formula; space group; functional; remark; result; measured
Ba2V2O7; #2; HSE06; -; calculated band gap 5.24 eV; band gap 3.09 eV (powder, UV-visible absorption edge)
Sr4GeSI2; #10; r²SCAN; -; lowest zone-center optical phonon frequency (negative if imaginary) 50.20 cm^-1; -
Li2Sc3Zr5N9; #6; r²SCAN; -; ΔHf -1.85 eV atom⁻¹; -
K2Li4SbAs; #25; HSE06; -; calculated band gap 1.30 eV; -
amorphous B58N29C8H5 at 2.771 g/cm³; -; r²SCAN+rVV10; a learned potential made the glass; "harmonic heat capacity at 500 K 1.45 kJ/(kg K); harmonic heat capacity at 600 K 1.62 kJ/(kg K)"; -
MnTeO3; #62; r²SCAN+U; -; "per-axis rms displacement of Mn atoms from equilibrium at 0 K 0.047 Å; per-axis rms displacement of Te atoms from equilibrium at 0 K 0.034 Å; per-axis rms displacement of O atoms from equilibrium at 0 K 0.060 Å"; -
VS2; P-6m2; r²SCAN + spin-orbit coupling; -; "magnetocrystalline anisotropy energy per unit volume -0.38 MJ/m³; magnetocrystalline anisotropy (MCA) -0.13 meV per magnetic atom"; -
Ca3Cu2Zn2Bi4; #164; HSE06; -; calculated band gap 0.00 eV; -